{"formula": "Zn3P2S8", "sg": "P-4n2, tetragonal", "case": "on the r2SCAN structure", "xc": "CAM-B3LYP", "theoretical band gap Eg [eV]": 6.5, "measured": "band gap 3.12 eV (optical)"}
{"formula": "CaYSi4", "sg": "I-4m2", "xc": "DFT-r2SCAN", "remark": "metallic, and in good metals electrons carry most of the heat", "bulk-to-shear modulus ratio": 1.90, "longitudinal speed of sound [km/s]": 6.28, "shear wave velocity [km/s]": 3.50, "average sound velocity [km/s]": 3.89, "Debye temperature TD [K]": 427, "minimum lattice thermal conductivity [W/(m K)]": 1.0}
{"formula": "MgSi2B12", "sg": "Pnma, orthorhombic", "case": "at 600 K", "xc": "DFT-r2SCAN", "κph [W/(m K)]": 9.8, "lattice thermal conductivity without isotope scattering [W/(m K)]": 10, "lattice thermal conductivity of a polycrystal with 100 nm grains [W/(m K)]": 6.3, "lattice contribution to the thermal diffusivity [mm²/s]": 2.7, "CV/V [MJ/(m³ K)]": 3.62, "heat-capacity-weighted phonon–phonon linewidth in per cent of frequency": 1.5}
{"formula": "BaIrSnGe2", "sg": "I4mm, tetragonal", "xc": "DFT-r2SCAN", "density of states at the Fermi level [per eV per atom]": 0.33}
{"formula": "CsCrTe2", "sg": "R3m", "case": "at 2 GPa", "xc": "DFT-PBEsol", "net magnetic moment μ [Bohr magnetons per atom]": 0.8}
{"formula": "KThReN4", "sg": "P2_1/m, monoclinic", "xc": "DFT-r2SCAN", "cell volume per atom [Å³/atom]": 21}
{"formula": "CdNiF6", "sg": "R-3, rhombohedral", "xc": "r2SCAN+U", "net magnetic moment μ [Bohr magnetons per atom]": 0.0}
{"formula": "NaMgCuF6", "sg": "P312, trigonal", "xc": "HISS", "remark": "doubtful", "reciprocal of the direction-averaged inverse hole effective mass [mₑ]": 7.231}